| formula | space group | theory | evGW0 direct band gap [eV] | experiment |
|---|---|---|---|---|
| K2BrCl5 | R-3m | evGW0 from r2SCAN | 5.58 | - |
| β-SbO2 | - | evGW0 from PBE | 4.26 | SbO2 (Pna21): band gap = 3.26 eV (powder, UV-vis absorption at room temperature) |
| TiGe2O6 | Pnnm | evGW0 from r2SCAN | 3.93 | - |